DFT results

r²SCAN run on AlTaO4 [I41/a] finished: isochoric heat capacity CV at T = 50 K = 9.6 J/(mol K), isochoric heat capacity CV at T = 100 K = 32.4 J/(mol K), isochoric heat capacity CV at T = 200 K = 74.4 J/(mol K), isochoric heat capacity CV at T = 298 K = 101.4 J/(mol K), isochoric heat capacity CV at T = 600 K = 133.8 J/(mol K), isochoric heat capacity CV at T = 1000 K = 143.4 J/(mol K); vs observed: AlTaO4 (C2/m): heat capacity = 97.08 J/(mol K) (polycrystal, 273 K, DSC)
r²SCAN+U run on ZnCr2O6 [C2/m] finished: isochoric heat capacity CV at T = 50 K = 27.9 J/(mol K), isochoric heat capacity CV at T = 100 K = 71.1 J/(mol K), isochoric heat capacity CV at T = 200 K = 129.6 J/(mol K), isochoric heat capacity CV at T = 298 K = 162.9 J/(mol K), isochoric heat capacity CV at T = 600 K = 202.5 J/(mol K), isochoric heat capacity CV at T = 1000 K = 216.0 J/(mol K)
r²SCAN+rVV10 run on WMo3Te4S4 [P-6m2] finished: hull distance = 87 meV per atom, atomization energy per atom = 4.60 eV/atom, N(EF) = 0.10 per eV per atom, γ_bare = 2.8 mJ/(mol K²), density = 7.14 g/cc, ΔEf with SOC = -0.532 eV/atom
r²SCAN+rVV10 run on CdAlAsSe [R3m] finished: isochoric heat capacity CV at T = 50 K = 31.6 J/(mol K), isochoric heat capacity CV at T = 100 K = 60.0 J/(mol K), isochoric heat capacity CV at T = 200 K = 84.4 J/(mol K), isochoric heat capacity CV at T = 298 K = 92.0 J/(mol K), isochoric heat capacity CV at T = 600 K = 97.6 J/(mol K), isochoric heat capacity CV at T = 1000 K = 99.2 J/(mol K)
r²SCAN run on Ca3Mg2Cu4 [C2/m] finished: hull distance = 39 meV per atom, atomization energy per atom = 2.88 eV/atom, N(EF) = 0.51 per eV per atom, γ_bare = 10.71 mJ/(mol K²), density = 3.56 g/cc
GGA-PBEsol run on wurtzite GeC [P63mc] finished: mean linear expansion coefficient α at 300 K = 3.296 ×10⁻⁶ K⁻¹, Grüneisen constant γ at 300 K = 0.798, isobaric heat capacity Cp at T = 300 K = 33.10 J/(mol K), absolute entropy at 298.15 K = 29.06 J/(mol K)
r²SCAN run on Sc2Mg2Zn [Cmmm] finished: hull distance = 91 meV per atom, atomization energy per atom = 2.68 eV/atom, N(EF) = 0.70 per eV per atom, γ_bare = 8.30 mJ/(mol K²), density = 3.06 g/cc
r²SCAN run on CoPd2 [Immm] finished: isochoric heat capacity CV at T = 50 K = 21.3 J/(mol K), isochoric heat capacity CV at T = 100 K = 49.8 J/(mol K), isochoric heat capacity CV at T = 200 K = 66.9 J/(mol K), isochoric heat capacity CV at T = 298 K = 71.1 J/(mol K), isochoric heat capacity CV at T = 600 K = 73.8 J/(mol K), isochoric heat capacity CV at T = 1000 K = 74.4 J/(mol K)